Computed values

| Formula | Symmetry | System | Method | Remark | Result | experimental value |
|---|---|---|---|---|---|---|
| TaNbW2 | F-43m | Pb substituting for Nb, 1 in 8 | r²SCAN+SOC | doubtful | average DOS within approximately ±0.4 eV of the Fermi level 0.683 states/eV per atom | - |
| Sr$_{2}$IrCoSi$_{2}$ | P$\bar{4}$m2 | neutral interstitial Ar (Ar$_{i}$), 24 atoms per supercell | r²SCAN+rVV10 | - | average DOS within approximately ±0.4 eV of the Fermi level 0.464 states/eV per atom | - |
| Ba$_{3}$Au$_{2}$Zn$_{2}$P$_{4}$ | P$\bar{3}$m1 | - | PBEsol | - | average DOS within approximately ±0.4 eV of the Fermi level 0.196 states/eV per atom | - |
| Zr$_{2}$SnPtSe$_{4}$Te$_{4}$ | Cm | - | HSE06+D3(BJ) | - | average DOS within approximately ±0.4 eV of the Fermi level 0.080 states/eV per atom; mixing energy relative to ZrPtSe$_{2}$Te$_{2}$ and ZrSnSe$_{2}$Te$_{2}$ in the Pm structure 11.03 meV atom⁻¹ | - |
| Ti3Ag | Pm-3n | - | LAK | - | average DOS within approximately ±0.4 eV of the Fermi level 1.215 states/eV per atom | - |
| TaTiMo$_{2}$Al$_{12}$ | I4/mmm | neutral Mo vacancy (VMo), 32 atoms per supercell | r²SCAN+rVV10 | - | average DOS within approximately ±0.4 eV of the Fermi level 0.255 states/eV per atom | - |
| 1T-HfTe2 | P-3m1 | As substituting for Te, 1 in 18 | SOGGA | - | average DOS within approximately ±0.4 eV of the Fermi level 0.252 states/eV per atom | - |
| VAl12 | Im-3 | - | PBEsol | - | average DOS within approximately ±0.4 eV of the Fermi level 0.532 states/eV per atom; G$_{VRH}$ 35.98 GPa; VRH Young's modulus 95.08 GPa; c$_{11}$ 139.7 GPa; c$_{12}$ 63.09 GPa; c$_{44}$ 34.50 GPa | - |
| HfAuMn | I4mm | at the lattice parameters of HfPdMn | PBEsol | - | average DOS within approximately ±0.4 eV of the Fermi level 0.799 states/eV per atom; G$_{VRH}$ 58.63 GPa; VRH Young's modulus 158.7 GPa; maximum spin magnetic moment on a single atom 3.039 μB; VRH Poisson's ratio 0.353 | - |
| Ir$_{2}$NiCu$_{2}$Al$_{3}$ | Cmm2 | neutral Ir-on-Cu antisite defect (IrCu), 32 atoms per supercell | HSEsol | - | average DOS within approximately ±0.4 eV of the Fermi level 0.333 states/eV per atom | - |
| W$_{2}$Pd$_{2}$AgAu | Imma | - | r²SCAN | - | average DOS within approximately ±0.4 eV of the Fermi level 0.427 states/eV per atom | - |
| L12 CrPt$_{3}$ | - | - | r²SCAN+rVV10 | - | average DOS within approximately ±0.4 eV of the Fermi level 1.079 states/eV per atom; spin polarization around the Fermi energy 50.89 %; maximum spin magnetic moment on a single atom 3.106 μB | ordered moment 2.22 μB (for Cr, 300 K, ordered alloy) |
| Hf$_{8}$Ru$_{2}$CoRh | I4/mmm | - | PBEsol | - | average DOS within approximately ±0.4 eV of the Fermi level 0.963 states/eV per atom; spin polarization around the Fermi energy -2.23 %; maximum spin magnetic moment on a single atom 0.406 μB; mixing energy relative to Hf$_{4}$RuRh and Hf$_{4}$RuCo in the P4/mmm structure 5.901 meV atom⁻¹ | - |
| Ta3SnPb2Se6 | P-62m | - | LDA | - | average DOS within approximately ±0.4 eV of the Fermi level 0.429 states/eV per atom | - |
| Ag$_{3}$AsSe$_{4}$ | P$\bar{4}$3m | - | r²SCAN | - | average DOS within approximately ±0.4 eV of the Fermi level 0.387 states/eV per atom | - |
| Zr$_{2}$VSi$_{2}$ | P4/mbm | - | r²SCAN-L | - | average DOS within approximately ±0.4 eV of the Fermi level 0.677 states/eV per atom | - |
| Ga$_{8}$AsP$_{3}$Sb$_{4}$ | C2/m | - | r²SCAN | - | average DOS within approximately ±0.4 eV of the Fermi level 0.387 states/eV per atom; mixing energy relative to Ga$_{2}$PSb and Ga$_{2}$AsSb in the C2/m structure 3.357 meV atom⁻¹ | - |
| TaNbCo4 | P-3m1 | - | AM05 | - | average DOS within approximately ±0.4 eV of the Fermi level 1.452 states/eV per atom; spin polarization around the Fermi energy -3.44 %; maximum spin magnetic moment on a single atom 0.244 μB | - |
| Y$_{4}$AsPSe$_{2}$ | P2/m | neutral P vacancy (VP), 32 atoms per supercell | rev-vdW-DF2 | - | average DOS within approximately ±0.4 eV of the Fermi level 0.386 states/eV per atom | - |
| SrAl3Si | I4mm | - | MGGAC | - | average DOS within approximately ±0.4 eV of the Fermi level 0.299 states/eV per atom | - |
| YTaCo$_{4}$B$_{4}$ | P4/mmm | - | r²SCAN+rVV10 | - | average DOS within approximately ±0.4 eV of the Fermi level 0.474 states/eV per atom | - |
| LaZrNi2Ge2 | P-3m1 | neutral Ni-on-La antisite, 24-atom cell | HSE06 | - | average DOS within approximately ±0.4 eV of the Fermi level 0.329 states/eV per atom | - |
| pyrochlore La$_{2}$Ir$_{2}$O$_{7}$ | - | P atom occupying an O lattice site (PO) (next to 4 La), 1 out of 28 | r²SCAN | - | average DOS within approximately ±0.4 eV of the Fermi level 0.365 states/eV per atom | - |
| Sr$_{3}$TiAl$_{2}$O$_{9}$ | P$\bar{3}$m1 | - | GAM | - | average DOS within approximately ±0.4 eV of the Fermi level 0.578 states/eV per atom | - |
| Ca2MgGa3Al4 | P-4m2 | neutral B interstitial, 30-atom cell | r²SCAN-L | - | average DOS within approximately ±0.4 eV of the Fermi level 0.287 states/eV per atom | - |
| SnTeSe | P3m1 | - | r²SCAN+D3(BJ) | - | average DOS within approximately ±0.4 eV of the Fermi level 0.246 states/eV per atom | - |
| Fe$_{8}$Al | I4/mmm | neutral interstitial O (O$_{i}$), 27 atoms per supercell | PBEsol | - | average DOS within approximately ±0.4 eV of the Fermi level 0.872 states/eV per atom; spin polarization around the Fermi energy 22.46 %; M$_{tot}$ per cell 48.18 μB; maximum spin magnetic moment on a single atom 2.232 μB | - |
| eta-manganese(II) nitride | - | -2.4% [001] uniaxial strain | r²SCAN | - | average DOS within approximately ±0.4 eV of the Fermi level 0.309 states/eV per atom; highest Γ-point phonon frequency of the simulation cell 697.8 cm-1; maximum spin magnetic moment on a single atom 3.493 μB | unstrained Mn3N2 (I4/mmm): ordered moment 3.4 μB (for Mn, 11 K, neutron powder diffraction) |
| HfRuGe | Pnma | (100)-plane biaxial strain: -1% | HSE06 | - | average DOS within approximately ±0.4 eV of the Fermi level 0.200 states/eV per atom | - |
| BaPdAlSi2 | I-4m2, no. 119 | Rb incorporated on the Ba sublattice, site fraction 1/5 | TM | - | average DOS within approximately ±0.4 eV of the Fermi level 0.301 states/eV per atom | - |
| Al$_{5}$NP$_{3}$Sb | Cm | - | vdW-DF-C09 | - | average DOS within approximately ±0.4 eV of the Fermi level 0.089 states/eV per atom | - |
| Nb3ZnPt4 | I4/mmm | - | HSE06 | - | average DOS within approximately ±0.4 eV of the Fermi level 0.514 states/eV per atom; G$_{VRH}$ 105.6 GPa; VRH Young's modulus 276.2 GPa; highest Γ-point phonon frequency of the simulation cell 243.5 cm-1; mixing energy relative to NbPt and ZnPt in the P4/mmm structure 148.5 meV atom⁻¹; VRH Poisson's ratio 0.308 | - |